Calculated properties

When the (101) surface of orthorhombic Sb2Se3 (Pnma) (ending in Se over Se, from the bulk band edges) is calculated with r2SCAN+rVV10, the surface ionisation energy is 5.76 eV. Measurements on Sb2Se3 (orthorhombic, Pbnm setting, Pnma) find a surface ionisation energy of 5.13 eV ((100) face, XPS valence band edge and secondary electron cut-off). When Al1 N2 Sc1 (P4/mmm, No. 123) (+1.6% biaxial strain in the (001) plane, other dimensions held) is calculated with HSE, the computed band gap is 1.87 eV. We ran r²SCAN on Ba6 O18 Pt1 Ti5 (P3m1, No. 156) (at 600 K) and found that its intragrain lattice thermal conductivity along a for a grain size of 100 nm is 1.6 W/m·K, its single-grain lattice thermal conductivity κ_l (b axis, 100 nm grain) is 1.6 W/m·K and its c-axis lattice thermal conductivity of a single 100 nm grain is 1.5 W/m·K. When La2 Rb3 Te6 U1 (C2/m, No. 12) is calculated with r2SCAN+rVV10, the fully spin-polarised energy range at the top of the valence band is 1.39 eV and the onset of opposite-spin states above the bottom of the conduction band is 0.13 eV.